DFT results

compound & space group & observed & theory & remark & result \\
\hline
NbAlN & P4/nmm, tetragonal & - & MACE-MPA-0 (machine-learned potential) & doubtful: the cell is unstable against strain in DFT & shear modulus (Hill average) 64.43 GPa; Young's modulus (Hill average) 175.2 GPa; elastic constant C11 332.7 GPa; elastic constant C12 266.8 GPa; elastic constant C13 154.8 GPa; elastic constant C33 204.3 GPa \\
Ba2NiPdO6 & P3m1, trigonal & - & DFT (PBEsol) & - & shear modulus (Hill average) 21.08 GPa; Young's modulus (Hill average) 57.58 GPa; highest zone-centre vibration of the computed cell 619.2 cm⁻¹; energy of mixing from BaNiO3 and BaPdO3 in the P63mc structure 7.578 meV/atom; Poisson's ratio (Hill average) 0.366 \\
beta-Y2Si2O7 & C2/m & shear modulus = 65 GPa, Young's modulus = 188 GPa (beta (type C), ceramic, 300 K, nanoindentation), Poisson's ratio = 0.32 & PET-OMAD-S (machine-learned potential) & - & shear modulus (Hill average) 59.33 GPa; Young's modulus (Hill average) 156.0 GPa; Poisson's ratio (Hill average) 0.315; longitudinal speed of sound in a polycrystal 7.381 km/s; transverse speed of sound in a polycrystal 3.836 km/s; elastic Debye temperature 544.2 K \\
Cs4ZnSb2 & R-3m & - & PET-OMAD-S (machine-learned potential) & - & shear modulus (Hill average) 7.30 GPa; Young's modulus (Hill average) 18.08 GPa; elastic constant C11 23.38 GPa; elastic constant C12 10.87 GPa; elastic constant C13 0.34 GPa; elastic constant C33 33.68 GPa \\
Zr2TiPt2NiGe3 & Imm2 & - & MACE-MPA-0 (machine-learned potential) & - & shear modulus (Hill average) 58.81 GPa; Young's modulus (Hill average) 156.6 GPa; highest zone-centre vibration of the computed cell 248.6 cm⁻¹; energy of mixing from Ti3Pt2NiGe3 and Zr3Pt2NiGe3 in the Imm2 structure 11.11 meV/atom; Poisson's ratio (Hill average) 0.332; longitudinal speed of sound in a polycrystal 5.095 km/s \\
Mo2CrMn & Fm-3m, cubic & - & SOGGA11 & doubtful & shear modulus (Hill average) 87.11 GPa; Poisson's ratio (Hill average) 0.335; longitudinal speed of sound in a polycrystal 6.217 km/s; transverse speed of sound in a polycrystal 3.099 km/s; elastic Debye temperature 432.9 K \\
AgHg2InSe4 & I-42m, tetragonal & - & PET-MAD-S 1.6 (machine-learned potential) & - & shear modulus (Hill average) 10.58 GPa; Young's modulus (Hill average) 29.52 GPa; elastic constant C11 54.48 GPa; elastic constant C12 44.81 GPa; elastic constant C13 42.97 GPa; elastic constant C33 54.36 GPa \\
Mg3TiIr4 & P4/mmm, tetragonal & - & SevenNet-0 (machine-learned potential) & - & shear modulus (Hill average) 47.96 GPa; Young's modulus (Hill average) 131.3 GPa; elastic constant C11 251.9 GPa; elastic constant C12 108.9 GPa; elastic constant C13 148.1 GPa; elastic constant C33 190.8 GPa \\